Computed values

cubic CuTi2Se4 (Fd-3m, cubic) by r2SCAN meta-GGA -> net magnetic moment 0.14 μB per atom
monoclinic Zr2Ti2CrN5 (Cm, monoclinic), spins parallel by WC -> net magnetic moment 0.21 μB per atom
cubic KOsO3 by r2SCAN meta-GGA -> net magnetic moment 0.00 μB per atom
orthorhombic KTaB2O6 (Cmc2_1, orthorhombic) by r2SCAN meta-GGA -> net magnetic moment 0.00 μB per atom
orthorhombic KNp2S6 (Immm, orthorhombic) by DFT (PBEsol) -> net magnetic moment 0.78 μB per atom
orthorhombic Rb2Mg3GeP4 (C222, orthorhombic) by r²SCAN+rVV10 -> net magnetic moment 0.00 μB per atom
cubic Hf2VPt (Fm-3m, cubic) by rMS-RPBEl -> net magnetic moment 0.31 μB per atom
orthorhombic TiCo6Si5 (Cmmm, orthorhombic), at 1.5 GPa by DFT (PBEsol) -> net magnetic moment 0.00 μB per atom
Fe2NiAl (F-43m) by r2SCAN meta-GGA -> net magnetic moment 1.27 μB per atom [experiment: saturation moment per atom = 1.115 μB (inverse Heusler, Hg2CuTi type, SQUID magnetometry)]
triclinic Cs2BaPu3O12 (P-1, triclinic) by r²SCAN+U -> net magnetic moment 0.11 μB per atom
rhombohedral PbBO3 (R-3c, rhombohedral) by r2SCAN meta-GGA (remark: the magnetic order is undecided) -> net magnetic moment 0.04 μB per atom
hexagonal CaZn5 (P6/mmm, hexagonal) by r²SCAN+rVV10 -> net magnetic moment 0.00 μB per atom
LaTi4Pd2 (P42/mnm) by r2SCAN meta-GGA -> net magnetic moment 0.00 μB per atom
monoclinic Sr2LaSi (P2_1/c, monoclinic) by r2SCAN meta-GGA -> net magnetic moment 0.08 μB per atom
C15 HoAl2 by PBEsol+SOC (remark: not the ground state; doubtful: the cells may differ in a second way, such as a distortion that only some of them made, so their differences needn't come from the stated change) -> net magnetic moment 1.18 μB per atom [experiment: saturation moment per atom = 2.973 μB (single crystal, 4 K, SQUID magnetometry)]
VCoB (Cmcm) by r2SCAN meta-GGA -> net magnetic moment 0.58 μB per atom
Fe5Ir (P4/mmm), (101) surface, 10.7 Å film by r²SCAN+rVV10 -> net magnetic moment 2.58 μB per atom
rhombohedral Zr3VTe8 (R-3m, rhombohedral), 2D slab, 1 layer by HSE06+D3(BJ) -> net magnetic moment 0.15 μB per atom
orthorhombic Eu3In2P4 (Pnnm, orthorhombic) by DFT (PBE) -> net magnetic moment 2.32 μB per atom
rhombohedral HgNiO2 (R-3m, rhombohedral) by r²SCAN+U -> net magnetic moment 0.00 μB per atom
triclinic AgCuBr6 (P-1, triclinic) by r²SCAN+rVV10 -> net magnetic moment 0.00 μB per atom
trigonal W2CrTe4Se2 (P3m1, trigonal), spins alternating (0001) planes by BEEF-vdW -> net magnetic moment 0.00 μB per atom
monoclinic TeSeO4 (C2, monoclinic) by HSE06 hybrid DFT -> net magnetic moment 0.00 μB per atom
orthorhombic Ti11Rh4Pd9 (Cmmm, orthorhombic) by r2SCAN meta-GGA -> net magnetic moment 0.00 μB per atom